Argon has no positive first electron affinity: its atomic anion is unbound.

What is the first electron affinity of zinc? It is zero or negative, since the atom doesn't bind an extra electron.

Bismuth's first electron affinity is 0.94 eV.

The first electron affinity of cobalt is 0.66 eV.

Tables give the first electron affinity of palladium as 0.56 eV.

The first electron affinity of gadolinium is 0.21 eV.

The element sodium has a first electron affinity of 0.55 eV.

In the gas phase, rubidium has a first electron affinity of 0.49 eV as a free atom.

What is the first electron affinity of tantalum? It is 0.33 eV.

The first electron affinity of lead is 0.36 eV.